| Formula | Space group | Case | Method | Computed band gap [eV] | measured |
|---|---|---|---|---|---|
| CaCdMo2O8 | I-4, No. 82 | - | DFT-PBEsol | 2.6 | - |
| LuMoFe | Imma, No. 74 | - | PBEsol+DMFT | 0.0 | - |
| C12H10Cl2HgN2O4 | P-1, No. 2 | P = 2 GPa | rVV10 | 1.8 | - |
| C13H14N3O4P | C2 | - | DFT-HSE06 | 3.3 | - |
| AgGa5Se4S4 | P-42m, No. 111 | - | r²SCAN+rVV10 | 0.9 | - |
| TlCuHfS3 | Cmcm, No. 63 | - | DFT-HSE06 | 1.7 | - |
| Ag5IF4 | C2/m, No. 12 | - | DFT-HSE06 | 1.2 | - |
| NiSbAs | Pmn21, No. 31 | - | DFT-r2SCAN | 0.0 | - |
| C6H12MnN8O4 | P-1, No. 2 | - | r²SCAN+rVV10 | 1.1 | - |
| Pd2SiGeS6 | Cm, No. 8 | - | TASK | 1.6 | - |
| SrUMoO6 | C2/c, No. 15 | - | DFT-HSE06 | 1.8 | - |
| C3H9ClPb | P21/m | - | HSE06+D3 | 5.1 | - |
| Ca4HfN4 | P-1, No. 2 | - | DFT-r2SCAN | 1.6 | - |
| MgScZr2(110) surface | Pmm2, No. 25 | 10.3 Å thick layer | DFT-HSE06 | 0.0 | - |
| galena (PbS) | - | +4.5% [110]/[001] shear strain | DFT-HSE06 | 0.5 | unstrained PbS (Fm-3m): band gap 0.4 eV (bulk) |
| LiAl4 | I4/m, No. 87 | - | DFT-r2SCAN | 0.0 | - |
| Cs2BeCrS4 | Fddd, No. 70 | - | DFT-HSE06 | 2.2 | - |
| Tl4PuO5 | I4/m, No. 87 | - | DFT-HSE06 | 1.8 | - |
| cubic ZrW2O8 | P213, No. 198 | - | DFT-HSE06 | 5.3 | band gap 4.0 eV |
| Ca3SbCl3 | Pm-3m | - | MGGAC | 2.6 | - |
| C2H12CuN8O8 | C2/c | - | DFT-HSE06 | 3.0 | - |
| NbWAgCu | Pmm2, No. 25 | - | DFT (LDA) | 0.0 | - |
| InGa2 | Fd-3m, No. 227 | in the MgGa2 lattice | PBEsol+SOC | 0.0 | - |
| AgCu5 | P-62m, No. 189 | in the AgZn5 lattice | DFT-PBEsol | 0.0 | - |
| MgZrSb | P4/nmm | - | rev-vdW-DF2 | 0.0 | - |
| K2YBiSe2S2 | P2/m | - | DFT-HSE06 | 2.7 | - |
| YNi2Ge2 | I4/mmm, No. 139 | - | MN15-L | 0.0 | - |
| AgTe2 | Pa-3, No. 205 | - | r²SCAN+rVV10 | 0.0 | - |
| C3H11IN2 | P21/c, No. 14 | - | DFT-HSE06 | 5.7 | - |
| Sr3MnN3 | Cmcm, No. 63 | - | DFT-HSE06 | 1.4 | - |
| CdBe7S5Se3 | P3m1, No. 156 | +1.5% biaxial strain parallel to (0001), zero out-of-plane strain | DFT-HSE06 | 3.0 | - |
| MgIn2S4 | Fd-3m | - | G0W0 with spin-orbit coupling | 3.1 | - |